Simulation summary

Compound	Symmetry	System	Method	Remark	Result	experiment
strontium metaphosphate	P21/c	-	HSE06	-	calculated band gap 7.48 eV	SrP2O6 (amorphous): optical gap = 6.8 eV (VUV transmission edge)
Sc4CoNi2	R-3m	-	r2SCAN + spin-orbit coupling	-	orbital moment μ_L of Ni for spins parallel to the a axis 0.004 μ_B	-
Cs3Ac3ThSe8	R-3m	at 600 K	r2SCAN+rVV10	-	50% thermal conductivity accumulation frequency at 100 nm grain size 31 cm⁻¹; 90% thermal conductivity accumulation frequency at 100 nm grain size 83 cm⁻¹	-
NbRhPd2	P4/mmm	-	r2SCAN	metallic, and in good metals electrons carry most of the heat	bulk/shear modulus ratio 2.11; longitudinal sound velocity 5.81 km s⁻¹; shear-wave speed c_s 3.13 km s⁻¹; mean acoustic wave velocity 3.50 km s⁻¹; Debye temperature 422 K; glass limit of κ_lat 1.1 W/(m K)	-
TlNpSn2Cl8	P-1	-	r2SCAN+rVV10	-	Np magnetic moment 3.68 μ_B	-
AcScIrO6	P312	-	HSE06	-	calculated band gap 2.15 eV	-
double perovskite Sr2CoTeO6	-	-	r2SCAN+U	without LO-TO splitting	top zone-centre optical mode 724 cm⁻¹	highest zone-centre phonon = 753 cm⁻¹ (powder, 295 K, unpolarised Raman scattering)
Sc4IrPd3	P4/mmm	-	r2SCAN	-	bulk modulus under hydrostatic loading 131 GPa	-
Mo4Rh3Pt	Cmm2	-	r2SCAN	-	room-temperature resistivity 13.1 μΩ·cm	-
CoFe2Br8	C2/m	-	HSE06	-	calculated minimum direct energy gap 2.84 eV	-
NbVTcRu	F-43m	-	PBEsol	-	mean atomic volume 14.4 Å3/atom	-
Tl2Cu2Zr3S8	C2/m	-	r2SCAN	-	b-axis electron effective mass 0.35 m₀; electron effective mass m_e* at 15° from the (001) normal 2.5 m₀; effective electron mass at 15° to the a direction 4.3 m₀	-
petedunnite (CaZnSi2O6)	-	-	r2SCAN	-	bulk elastic modulus 118 GPa	bulk modulus = 109.6 GPa (single crystal, high-pressure single-crystal X-ray diffraction)
Sr3Ga2O6	I4/mmm	-	r2SCAN	-	energy above the ground-state hull 16 meV/atom; energy of cohesion 5.20 eV atom⁻¹; crystallographic density D_x 5.53 g/cm^3	-
Ca5Al2P6	Pbam	holes	r2SCAN + spin-orbit coupling	The undoped crystal's own electrons and holes change the coefficient by 10 μV/K or more up to 10¹⁹ per cm³ at 900 K, and the second set's often at heavier doping and lower temperature too. Those values hang on the gap, and on giving electrons and holes the same relaxation time. r2SCAN usually makes a gap too narrow. HSE06 gives these bands a gap of 1.19 eV	Seebeck coefficient S at T = 600 K and doping concentration 1e+18 cm⁻³ 629 μV K⁻¹; Seebeck coefficient S at T = 600 K and doping concentration 1e+19 cm⁻³ 437 μV K⁻¹; Seebeck coefficient S at T = 600 K and doping concentration 1e+20 cm⁻³ 238 μV K⁻¹; Seebeck coefficient S at T = 600 K and doping concentration 1e+21 cm⁻³ 34 μV K⁻¹	-
Pb3ZrTi2O9	P4mm	-	MACE-MPA-0 (machine-learned potential)	without LO-TO splitting	top zone-centre optical mode 884 cm⁻¹	-